Simulation summary

We ran r2SCAN on ScAu$_6$In intermetallic [C2/m] and found that its EFG tensor eigenvalue V$_{zz}$ for Sc is -1.06 ×10²¹ V/m², its η$_Q$(Sc) is 0.79, its abs(C$_Q$) for Sc is 5.63 MHz, its position of the highest-frequency peak in the scandium NQR spectrum is 1.13 MHz, its EFG tensor eigenvalue V$_{zz}$ for In is -4.48 ×10²¹ V/m² and its η$_Q$(In) is 0.96.

When Cd$_3$ZnSe$_2$Te$_2$ [P3m1] is calculated with LDA, the computed band-gap energy is 0.18 eV.

When gallium monosulfide (GaS) [R$\bar{3}$m] (strained +3.38% in shear between [1$\bar{1}$00] and [0001]) is calculated with rev-vdW-DF2, the computed band-gap energy is 1.30 eV. When GaS (3-layer polytype, R-3m) is measured, the band gap is 2.55 eV (film, room-temperature photoluminescence).

When Ba$_2$SrSi$_6$ (barium strontium silicide) [P6/mmm] is calculated with r2SCAN, the wavelength at the reflectance minimum is 500 nm and the reflectance at the dip is 19 %.

When MgS/In$_x$Al$_{1-x}$P (x = 0.5), pseudomorphic on GaAs(110) is calculated with HSE06 + SOC, the valence band offset (MgS relative to In$_{0.5}$Al$_{0.5}$P) is -1.997 eV, the computed energy gap of MgS is 4.532 eV and the computed energy gap of In$_{0.5}$Al$_{0.5}$P is 2.168 eV.

When the strontium zinc technetium oxide Sr₆ZnTc₂O₁₂ [No. 12] is calculated with r2SCAN, the conduction-band density-of-states effective mass is 3.6 mₑ, the conduction band effective density of states N$_c$ at 300 K is 1.7e+20 cm⁻³, the energy offset of the next same-spin conduction band is 0.04 eV, the m$_h$ is 7.0 mₑ, the valence band DOS mass is 7.7 mₑ and the effective density of states in the valence band at 300 K is 5.4e+20 cm⁻³.

When LiTiPd$_6$ intermetallic [Fm$\bar{3}$m] (spin-orbit: if heavy) is calculated with phonons alone in r2SCAN, at 300 K, the intrinsic (phonon-limited) resistivity ρ$_e$-ph at T = 300 K (r²SCAN plus SOC correction, if any) is 22.41 μΩ-cm and the r2SCAN electron mean free path at 300 K, including any spin-orbit correction is 6.3 nm.

We ran r2SCAN on BaBiO3 [Pm-3m] (at 4 GPa) and found that its average volume per atom is 16.2 Å3/atom. As measured, BaBiO3 (C2/m) at ambient pressure has a volume of 16.42 Å³/atom (diffraction).

When electrons in Ca2(BO3)Cl [P21/c] is calculated with HSE06 + SOC, the Seebeck coefficient α for a doping density of 1e+18/cm³ at 300 K is -395 μV/K, the Seebeck coefficient α for a doping density of 1e+19/cm³ at 300 K is -205 μV/K and the Seebeck coefficient α for a doping density of 1e+20/cm³ at 300 K is -70 μV/K.

When SrCeTi2O6 [I-42m] is calculated with r2SCAN+U, the resistivity–mean free path product along the worst axis is 31.2 ×10⁻¹⁶ Ω m² and the spin polarization of the current is 100 %.

When R-3m KNdTe2(10-14) on Pnma BaCl2(100) is calculated with r2SCAN+rVV10 with HSE06 band edges (remark: 4f levels left out), the valence band offset (KNdTe$_2$ relative to BaCl$_2$) is 3.01 eV and the conduction band offset (KNdTe$_2$ relative to BaCl$_2$) is -1.66 eV.

When NiRh$_4$Zn$_2$Ge (nickel rhodium zinc germanide) [P4/mmm] is calculated with r2SCAN, the nickel 3d occupation number per atom is 8.6, the occupied Ni 3d band centre relative to E$_F$ is -2.50 eV, the rhodium 4d occupation number per atom is 8.6, the occupied Rh 4d band centre relative to E$_F$ is -2.70 eV, the zinc 3d occupation number per atom is 10 and the occupied Zn 3d band centre relative to E$_F$ is -7.29 eV.

We ran r2SCAN on La$_5$Ru$_2$Sn intermetallic [I4/mcm] and found that its density of electronic states at ε$_F$ is 1.06 per eV per atom.

When MgAu$_2$SiSe$_4$ [I$\bar{4}$2m] is calculated with mBEEF, the computed minimum direct band gap is 0.314 eV.

We ran HSE06 on Pd$_2$P (palladium phosphide) [Fm$\bar{3}$m] (in the Cu$_2$P lattice) (remark: without LO-TO splitting) and found that its highest Γ-point phonon frequency is 335 1/cm.

When CuAu$_4$ intermetallic [I4/mmm] is calculated with r2SCAN, the resistivity–mean free path product along the worst axis is 9.28 ×10⁻¹⁶ Ω m².